Simulation summary

HSE06 hybrid DFT run on GaSc3Li4S8 (R-3m) finished: computed band gap = 1.7 eV
HSE06 hybrid DFT run on ZrKRb2SeClF4 (I4mm) finished: computed band gap = 4.8 eV
HSE06 hybrid DFT run on PbBe2P2O8 (P21/c) finished: computed band gap = 6.2 eV
HSE06 hybrid DFT run on Pu3Ba4O10 (I4/mmm) finished: computed band gap = 3.5 eV
evGW0@r²SCAN run on CaPdO3 (P63mc), on the lattice of CaNiO3 finished: computed band gap = 3.2 eV
r2SCAN meta-GGA run on Bi9Cd4Sr9 (Pbam), -1% (010) biaxial strain finished: computed band gap = 0.0 eV
DD-r²SCANH run on AgK2SbO4 (I-4), +2% (001) biaxial strain, out-of-plane dimension fixed finished: computed band gap = 4.0 eV
r2SCAN meta-GGA run on ZrSe (P63/mmc) finished: computed band gap = 0.0 eV
HSE06 hybrid DFT run on LaMg2As2 (P-3m1) finished: computed band gap = 0.0 eV
HSE06 hybrid DFT run on DyS2 (P21/c) (remark: 4f levels left out) finished: computed band gap = 1.0 eV
HSE06 hybrid DFT run on AuNa5Cl4 (I4/mmm) finished: computed band gap = 2.3 eV
r2SCAN meta-GGA run on Au6Nb2Ta (R-3m) finished: computed band gap = 0.0 eV
vdW-DF run on Al6Ir2CoTi3 (Cmmm), 15 GPa finished: computed band gap = 0.0 eV
HSE06 hybrid DFT run on Sc3Y2LaO9 (Cm), cell parameters taken from LaY2Lu3O9 finished: computed band gap = 4.7 eV
PBEsol+DMFT run on Ni2HfMg (Cmmm) finished: computed band gap = 0.0 eV
HSE06 hybrid DFT run on HgZn5S4Se2 (P3m1) finished: computed band gap = 1.9 eV
DFT (PBEsol) run on ZrCuNaS3 (Cmcm) finished: computed band gap = 0.5 eV; vs expt.: band gap = 1.4 eV (powder, diffuse reflectance)
r²SCAN+rVV10 run on ordered PtTe1.5Se0.5 (C2/m) finished: computed band gap = 0.0 eV
r2SCAN meta-GGA run on Pb3BaS4 (Cmmm), uniaxial strain ∥ [010]: -1.6% finished: computed band gap = 1.1 eV
HSE06 hybrid DFT run on 8H-SiC (P63mc), +1.5% uniaxial strain along [1-100] finished: computed band gap = 2.6 eV; vs expt.: unstrained SiC (8H, P63mc): band gap = 2.86 eV (indirect, exciton gap)
HSE06 hybrid DFT run on UMg2Li2S6 (C2/m) finished: computed band gap = 2.1 eV
HSE06 hybrid DFT run on SnCdSbP (Cc) finished: computed band gap = 0.6 eV
HSE06 hybrid DFT run on InYSi (Cmcm) finished: computed band gap = 0.0 eV
N12-SX run on WSSe (P3m1), +0.75% (0001) biaxial strain finished: computed band gap = 0.9 eV; vs expt.: WSSe (R3m): optical gap = 1.84 eV (film, 1 layer, photoluminescence band centre)